Calculated properties

AlF$_{3}$ (aluminium fluoride) (P6/mmm, no. 191); DFT (r2SCAN); compression modulus: 110 GPa [experiment: AlF3 (R-3c): bulk modulus 53.06 GPa (powder, 295 K, diamond-anvil X-ray diffraction)]
LiVO$_{3}$ (lithium metavanadate) (P2$_{1}$/m, no. 11); r²SCAN+rVV10; compression modulus: 60 GPa
cubic Na3Sb (Fm-3m); DFT-LDA; compression modulus: 26 GPa
IrO$_{2}$ (iridium oxide) (P4$_{2}$/mnm, no. 136); DFT (PBEsol); compression modulus: 301 GPa
PbSb2O6-type strontium metaantimonate (P$\bar{3}$1m, no. 162); DFT (PBEsol); compression modulus: 98 GPa
monoclinic Na3YCl6 (P21/c); DFT (r2SCAN); compression modulus: 22 GPa
Ti$_{2}$RuAl (P4/mmm, no. 123), cell parameters taken from Ti$_{2}$RuCu; DFT (PBEsol); compression modulus: 206 GPa
Chevrel-phase GdMo$_{6}$S$_{8}$; DFT (r2SCAN); compression modulus: 93 GPa
EuNb$_{3}$S$_{6}$ (P6$_{3}$22, no. 182); DFT (r2SCAN); compression modulus: 68 GPa
TiCrBeB$_{2}$ (P4$_{2}$/mnm, no. 136), NM calculation; DFT (r2SCAN); compression modulus: 229 GPa
NbKrBr$_{5}$ (P$\bar{1}$, no. 2); r²SCAN+rVV10; compression modulus: 10 GPa
TaMo$_{2}$ (I4/mmm, no. 139); DFT (PBE); compression modulus: 240 GPa
LuY$_{2}$Mg$_{3}$Cu$_{3}$ (Amm2, no. 38); DFT (r2SCAN); compression modulus: 65 GPa
SiSn (R$\bar{3}$m, no. 166); DFT (PBEsol); compression modulus: 53 GPa
MgCoH3 (Pm-3m); DFT (PBE); compression modulus: 121 GPa
In$_{4}$ScAlAs$_{4}$N$_{2}$ (P3m1, no. 156); PET-MAD-S 1.6 (machine-learned potential); compression modulus: 73 GPa
B2 TbMg; DFT (PBE); compression modulus: 41 GPa
CrMoN$_{2}$ (R3m, no. 160); DFT (r2SCAN); compression modulus: 286 GPa
SrAlGeH (P3m1, no. 156); DFT (PBEsol); compression modulus: 53 GPa
IrB (iridium monoboride) (Cmcm, no. 63), NM calculation; DFT (r2SCAN); compression modulus: 215 GPa
ThPt$_{2}$B$_{2}$C (I4/mmm, no. 139); DFT (r2SCAN); compression modulus: 230 GPa
SnSiGe$_{2}$ (P$\bar{4}$m2, no. 115); DFT (PBE); compression modulus: 56 GPa
Ga$_{4}$P$_{3}$As (R3m, no. 160); DFT (PBEsol); compression modulus: 81 GPa
hexagonal molybdenum phosphide; PET-OMAD-S (machine-learned potential); compression modulus: 218 GPa [experiment: bulk modulus 213 GPa (WC-type hexagonal, powder, 300 K, high-pressure synchrotron XRD)]